Ionization energy
- Cm: 578 kJ/mol
- actinium (Ac): 519 kJ/mol
- polonium (Po): 812 kJ/mol
- potassium (K): 419 kJ/mol